According to r²SCAN+rVV10, GdBrF2 [R-3m] has a largest atomic magnetic moment of 6.88 Bohr magnetons, a magnetisation μ_0M of 1.13 T and an E(lowest non-FM order) − E(FM) of 0.0 meV per magnetic atom. At the r²SCAN+rVV10 level, K2CuAuBr6 [P21] shows a magnetization M of 0.00 Bohr magnetons per atom. At the r²SCAN level, LiCaN [Pnma] shows a density ρ of 2.39 g/cm³, an E_compound − E_competing phases of -37 meV atom⁻¹ and a cohesive energy (E_coh) of 3.59 eV atom⁻¹. According to r²SCAN, RbNa3Mg4F12 [Im-3] has a magnetization M of 0.00 Bohr magnetons per atom. According to r²SCAN, SrOsF8 [P-42m] has a density ρ of 5.67 g/cm³, an E_compound − E_competing phases of 98 meV atom⁻¹ and a cohesive energy (E_coh) of 4.20 eV atom⁻¹. At the revTPSS level, MgCdGe2P4 [I-4] (under biaxial strain of +2.4% in the (001) plane, other dimensions fixed) shows a calculated lowest direct band-gap energy E_dir of 1.247 eV. At the GGA-PBEsol level, LaLi2AlO4 [C2/m] (pressurized to 10 GPa) shows a calculated lowest direct band-gap energy E_dir of 2.619 eV. According to r²SCAN+rVV10, LiMnAs [P4/nmm] has an average volume per atom of 17.9 Å³ per atom. In the lab, it shows a volume of 18.72 Å³/atom (diffraction). At the PET-OMat-S+D3(BJ) (machine-learned potential) level, a two-dimensional crystal of Hf3ZrS8 [P2/m] (1-layer-thick film) shows a cleaving energy of 0.41 J/m². According to r²SCAN, Ba4Mg3Sn20 [R3m] has an E_form of -0.26 eV atom⁻¹. According to r²SCAN+U, CrTiO3 [P2/m] has an average volume per atom of 10.9 Å³ per atom. At the r²SCAN+U level, Li3CoFeO5 [C2] shows an average volume per atom of 8.3 Å³ per atom. At the r²SCAN level, FePt2Ni [Pmmm] shows a calculated VBM–CBM gap of 0.00 eV. At the GGA-PBE level, CrNi6As [Fm-3m] shows a density ρ of 8.71 g/cm³, an E_compound − E_competing phases of 59 meV atom⁻¹, a cohesive energy (E_coh) of 4.51 eV atom⁻¹ and a density of states at the Fermi level of 0.74 per eV per atom. At the GGA-PBEsol level, Li2Ti4N5 [P-3m1] shows a density ρ of 4.63 g/cm³ and a density of states at the Fermi level of 0.30 per eV per atom. At the HSE06+D3(BJ) level, a two-dimensional crystal of Bi2S3 (bilayer, 0° twist, S atop S) shows an ionization potential (IP) of 6.68 eV. According to GGA-PBE, w-BN has a calculated VBM–CBM gap of 5.17 eV. In experiments on BN (h-BN, P63/mmc), the band gap is 6.1 eV. According to HSE06, CaMnSi [P4/nmm] has a calculated minimum direct band gap of 0.44 eV. At the r²SCAN+rVV10 level, Sc2CBrCl [P3m1] shows an average volume per atom of 19.0 Å³ per atom. At the r²SCAN level, fluorite-type NbH2 [Fm-3m] (+1.2% uniaxial strain along [001]) shows a lowest zone-center optical phonon frequency (negative if imaginary) of 1048 cm-1, an ab-plane electron-phonon resistivity at 300 K of 13.99 μΩ cm, a ρ_c (phonon-limited, 300 K) of 12.82 μΩ cm, an electron-phonon coupling strength λ of 0.463 and a 300 K electron mean free path of 6.514 nm. According to r²SCAN, ScNi2Al [Fm-3m] has a solar absorptance of a flat surface of 41 %, a negative of the ratio of the real to the imaginary part of the permittivity at 800 nm of 1.23, a reflectance R at λ = 800 nm of 72 % and a luminous transmittance in daylight (10 nm film) of 37 %. According to r²SCAN, K3TmU3O12 [R-3m] (remark: 4f levels left out) has a calculated VBM–CBM gap of 2.23 eV. At the GGA-PBEsol level, NbTaAl2 [I4/mmm] shows an average volume per atom of 16.4 Å³ per atom. At the PET-OMAD-S (machine-learned potential) level, TaRuSb [F-43m] (on the lattice of ZrRuSb) shows a lowest zone-center optical phonon frequency (negative if imaginary) of 131.8 cm-1. At the PET-OMat-S (machine-learned potential) level, HfN [P63/mmc] (lattice fixed to that of NbN) shows a lowest zone-center optical phonon frequency (negative if imaginary) of 127.4 cm-1. According to r²SCAN, Ag(OH)F [Cc] has a magnetization M of 0.00 Bohr magnetons per atom. At the r²SCAN, of the electrons alone level, LiNpO4 [R-3m] shows a n of 2.891 and an optical anisotropy Δn of 1.262. According to r²SCAN, RbLiMoO4 [Cm] has a magnetization M of 0.00 Bohr magnetons per atom. At the HSE06 level, NaScS2 [R-3m] shows a calculated minimum direct band gap of 3.68 eV. According to r²SCAN, Tm4IrHg3 [P4/mmm] has a density ρ of 13.40 g/cm³, an E_compound − E_competing phases of 13 meV atom⁻¹ and a density of states at the Fermi level of 0.51 per eV per atom. At the GGA-PBE level, B4O5S [C2] shows a density ρ of 0.85 g/cm³, an E_compound − E_competing phases of -5 meV atom⁻¹ and a cohesive energy (E_coh) of 6.43 eV atom⁻¹. At the PET-OMAD-S (machine-learned potential) level, SrIr2 [Fd-3m] shows an average volume per atom of 18.6 Å³ per atom.